DFT results

GaBAs2 [P3m1, No. 156] by PET-OMAD-S+D3(BJ) (machine-learned potential) => lattice thermal conductivity at 300 K, averaged over x, y and z 37.84 W/(m·K), in-plane (⊥ c) lattice thermal conductivity at 300 K 42.14 W/(m·K), c-axis component of the lattice thermal conductivity tensor at 300 K 29.24 W/(m·K), isotopically pure lattice thermal conductivity κ_pure at 300 K, averaged over x, y and z 38.51 W/(m·K)
rocksalt PbTe [Fm-3m, No. 225] by r2SCAN+rVV10 => shear modulus G 27.5 GPa, Young's modulus E 68.5 GPa, lateral contraction ratio ν 0.24, mass density 8.13 g cm⁻³, hydrostatic bulk modulus 44.7 GPa, universal elastic anisotropy (A_U) 2.6; vs measured: shear modulus 21.1 GPa (300 K, from measured sound speeds, ultrasonic pulse-echo), Young's modulus 58 GPa, Poisson's ratio 0.27 (cubic, polycrystal, 293 K, isotropic average from single-crystal data), density 8.16 g/cm³ (given as specific gravity), bulk modulus 45.6 GPa (rock salt, 0 K, ultrasonic wave velocity in single crystal)
W3Mn3C [Fd-3m, No. 227] by r²SCAN => bulk modulus 206 GPa
CdMnSe2 [Pna2_1, No. 33] by r2SCAN+rVV10 => V/N 26.5 Å³/atom
MnGaGe [P4/nmm, No. 129] by PBEsol+DMFT => largest paramagnetic-state d-shell local moment at long times 2.440 Bohr magnetons, largest instantaneous d-shell magnetic moment 2.921 Bohr magnetons
Co2PtGa3 [P4/mmm, No. 123], lattice parameters set to Ru2PtGa3 values by PBEsol => near-Fermi-level density of states (DOS, window half-width ≈ 0.2 eV) 0.493 states/eV per atom, spin polarization near the Fermi level 22.39 %, maximum spin magnetic moment on a single atom 0.648 Bohr magnetons
Li2TeO4 [P4_122, No. 91] by r²SCAN => Li root mean square displacement (1D RMSD) at 298 K 0.116 Å, Te root mean square displacement (1D RMSD) at 298 K 0.065 Å, O root mean square displacement (1D RMSD) at 298 K 0.085 Å
Gd2Ti1.75Sn0.25O7 [Fd-3m, No. 227], random alloy by r²SCAN => average sphere-integrated spin moment magnitude per Gd atom 6.83 Bohr magnetons
RuAl(110) [Pm-3m]/CdSnP2(110) [I-42d] by r2SCAN+rVV10 with HSE06 band edges (remark: this method failed a lab check: a barrier's change between two metals on one substrate) => n-type Schottky barrier 0.29 eV, p-type Schottky barrier 0.91 eV
KPbBi [Imm2, No. 44] by r2SCAN+rVV10 => shortest Pb–Bi bond length 3.19 Å, shortest K–Bi bond length 3.90 Å, shortest K–Pb bond length 3.90 Å
zircon-type LuVO4 [I4_1/amd, No. 141], +2% [110] uniaxial strain, lateral dimensions fixed by PBEsol => energy difference ΔE with respect to the unstrained lattice 2.798 meV per atom, longitudinal stress in uniaxial tension (+) or compression (−) 3.482 GPa
Y3Pd12Sn [P4/mmm, No. 123] by r²SCAN => ρ × λ (worst axis) 35.5 ×10⁻¹⁶ Ω m²
Rb2AmO4 [I4/mmm] by r²SCAN => conduction-band density-of-states effective mass 9.1 mₑ, 300 K effective density of conduction-band states N_C 6.9e+20 per cm³, energy of the next same-spin conduction band above the lowest conduction band 0.19 eV, effective mass of a hole (m*_h) 4.6 mₑ, hole density-of-states effective mass 6.2 mₑ, effective valence band density of states (300 K) 3.9e+20 per cm³
K3PaSn2S6 [C2/m], Sn on Pa's site, in the growth that favours it most by r2SCAN+rVV10 with HSE06 band edges => formation energy at the VBM for charge state +1 2.11 eV, formation energy at the VBM for charge state 0 1.60 eV, formation energy at the VBM for charge state -1 1.62 eV
Mg6SSe5 [C2/m, No. 12], (010)-oriented surface, 17.2 Å thick film by optB86b-vdW => VBM depth below vacuum 5.09 eV
SrAl2Se2S2 [Cccm] by r2SCAN+rVV10 => mean on-site force constant Φ_ii of Sr 60 N/m, mean on-site force constant Φ_ii of Al 196 N/m, mean on-site force constant Φ_ii of Se 132 N/m, mean on-site force constant Φ_ii of S 140 N/m